First-principles data

YTeCl (Pmmn, No. 59) was studied in HSE06 hybrid DFT, where its calculated electronic band gap equals 1.92 eV.

ZrI2Br (C2/m) was studied in HSE06 hybrid DFT, where its calculated electronic band gap equals 1.18 eV.

Ag3PO4 (Pmn2_1, No. 31) was studied in HSE06 hybrid DFT, where its calculated electronic band gap equals 1.88 eV.

As measured, ZnIn2S4 (phase not stated) has an optical gap of 2.43 eV (powder, direct, hydrothermal microspheres, UV-Vis DRS Tauc plot). ZnIn2S4 (P2_1/m, No. 11) was studied in HSE06 hybrid DFT, where its calculated electronic band gap equals 2.49 eV.

In the lab, unstrained TiB2 (P6/mmm) shows a band gap of 0 eV (a metal, no gap). Within DFT (PBEsol), TiB2 (P6/mmm, No. 191) (on the lattice of MgB2) is found to have a calculated electronic band gap of 0.00 eV.

TiSiC2 (P3m1) (-1% uniaxial strain along [0001]) was studied in DFT (PBEsol), where its calculated electronic band gap equals 1.05 eV.

In the lab, ZrO2 (P42/nmc) shows a band gap of 5.8 eV (tetragonal). Within HSE06 hybrid DFT, tetragonal ZrO2 is found to have a calculated electronic band gap of 5.72 eV.

Ba3Ag2C6S4 (R-3m) was studied in r2SCAN+rVV10, where its calculated electronic band gap equals 0.16 eV.

When unstrained SiC (3C, F-43m) is measured, the band gap is 2.3 eV (indirect). Within r2SCAN meta-GGA, β-SiC (+1.2% shear strain between [001] and [110]) is found to have a calculated electronic band gap of 1.65 eV.

Experiment gives AlAs (F-43m) a band gap of 2.15 eV (300 K). Within DD-RSH-CAM with spin-orbit coupling, AlAs is found to have a calculated electronic band gap of 2.15 eV.

Within HSE06 hybrid DFT, K2CoO3 (Cmcm, No. 63) is found to have a calculated electronic band gap of 2.37 eV.

Within HSE06 hybrid DFT, ZnAl2Se3S (R-3m, No. 166) is found to have a calculated electronic band gap of 2.54 eV.

When Na3PS4 (P-421c) is measured, the band gap is 4.05 eV (powder, UV-vis diffuse reflectance). Within HSE06 hybrid DFT, Na3PS4 (I-43m, No. 217) is found to have a calculated electronic band gap of 3.39 eV.

In experiments on NbON (P21/c), the optical gap is 2.1 eV (at an unstated temperature, on a film). Within HSE06 hybrid DFT, baddeleyite-type NbON (P21/c) is found to have a calculated electronic band gap of 2.76 eV.

TlPt2Se3 (R-3m, No. 166) was studied in HSE06 hybrid DFT, where its calculated electronic band gap equals 1.39 eV.

LiSbP2Se6 (P-31c, No. 163) was studied in r2SCAN+rVV10, where its calculated electronic band gap equals 1.48 eV.

As measured, Nb3In (Pm-3n) has a band gap of 0 eV (a metal, no gap). Nb3In (Fm-3m, No. 225) was studied in r2SCAN meta-GGA, where its calculated electronic band gap equals 0.00 eV.

Tl2CdAs2Te5 (P3m1, No. 156) was studied in HSE06 hybrid DFT, where its calculated electronic band gap equals 0.54 eV.

Within HSE06 hybrid DFT, Rb3Ag3Bi2 (R-3m, No. 166) is found to have a calculated electronic band gap of 1.53 eV.

Within HSE06 hybrid DFT, CuSbTe2 (R3m, No. 160) is found to have a calculated electronic band gap of 0.55 eV.

Within HSE06@PBE, MgZnSe2 (R-3m) (-2.4% uniaxial strain along [0001]) is found to have a calculated electronic band gap of 1.13 eV.

In experiments on TaO2F (perovskite-type with empty A site, Pm-3m), the band gap is 4.1 eV (powder, diffuse reflectance). TaO2F (Pc, No. 7) was studied in HSE06 hybrid DFT, where its calculated electronic band gap equals 5.67 eV.

Li4SiO4 (Cmcm, No. 63) was studied in DFT (PBE), where its calculated electronic band gap equals 5.32 eV.

Within r2SCAN+rVV10, Lu2MgSe4 (P4122) is found to have a calculated electronic band gap of 1.86 eV.

Experimentally, KYS2 (R-3m) has an optical gap of 4.01 eV (at room temperature, from photoluminescence excitation spectra, on an Eu-doped single crystal). Within GW (G0W0 from PBE), KYS2 (R-3m, No. 166) is found to have a calculated electronic band gap of 3.74 eV.

Within HSE06 hybrid DFT, TlTaBr8 (P-1, No. 2) is found to have a calculated electronic band gap of 2.54 eV.

Within HSE06 hybrid DFT, a sheet of WZrTiS6 is found to have a calculated electronic band gap of 0.00 eV.

Within r2SCAN meta-GGA, TiGeO4 (Pnc2, No. 30) is found to have a calculated electronic band gap of 2.89 eV.

YTeSeS (Cmcm, No. 63) was studied in r2SCAN+rVV10, where its calculated electronic band gap equals 0.00 eV.

Experimentally, SrCd2P2 (P-3m1) has a band gap of 1.29 eV (a direct gap, at 298 K, by photoluminescence, on a powder). Within DFT (PBE), SrCd2P2 (P-3m1, No. 164) is found to have a calculated electronic band gap of 0.86 eV.

Within HSE06 hybrid DFT, BiSb2Se2 (C2/m, No. 12) is found to have a calculated electronic band gap of 0.36 eV.

Within DFT (PBE), Y2Zr2Te5 (P-3m1, No. 164) is found to have a calculated electronic band gap of 0.00 eV.